Computed values

formula & symmetry & case & theory & remark & result & experimental value \\
\hline
hexagonal LiO & - & at a pressure of 3 GPa & DFT-PBEsol & - & lowest optical phonon at the zone centre (negative if imaginary) 142.2 cm⁻¹; mean lattice thermal conductivity at 300 K 7.927 W/(m K); lattice thermal conductivity across the c axis at 300 K 8.804 W/(m K); lattice thermal conductivity along the c axis at 300 K 6.173 W/(m K); mean lattice thermal conductivity at 300 K with a single isotope of each element 8.012 W/(m K) & - \\
Sb2S3 & C2/m & - & SevenNet-0+D3(BJ) (machine-learned potential) & - & energy of formation -0.36 eV per atom & Sb2S3 (violet): formation enthalpy -33.9 kcal/mol \\
copper iodide CuI & P4/nmm & - & r2SCAN+D4 & - & net moment 0.00 μB per atom & - \\
Zr2SiAs3 & Pmc2_1 & - & DFT (r2SCAN) & - & net moment 0.00 μB per atom & - \\
ordered AlP0.5Sb0.5 & P3m1 & -3% biaxial strain parallel to (0001) & DFT-PBEsol & without LO-TO splitting & top optical phonon 424 cm⁻¹ & - \\
rock salt CaSe & Fm-3m & -3% (001) biaxial strain, out-of-plane dimension fixed & GW (G0W0 from PBE) & - & theoretical band gap 3.33 eV & unstrained CaSe (NaCl type, Fm-3m): band gap 3.85 eV (single crystal, 2 K, indirect, X conduction band to Gamma valence band) \\
sodium gold oxide Na7Au3O2 & I4/mmm & - & r2SCAN+rVV10 & - & density 5.46 g/cm³; energy above competing phases 91 meV/atom; cohesive energy 2.84 eV/atom & - \\
t-ZrO2 & - & +3% axial strain in the [110] direction & DFT-PBEsol & without LO-TO splitting & top optical phonon 632 cm⁻¹ & unstrained ZrO2 (tetragonal, P42/nmc): highest zone-centre phonon 648 cm⁻¹ (powder, Raman spectroscopy) \\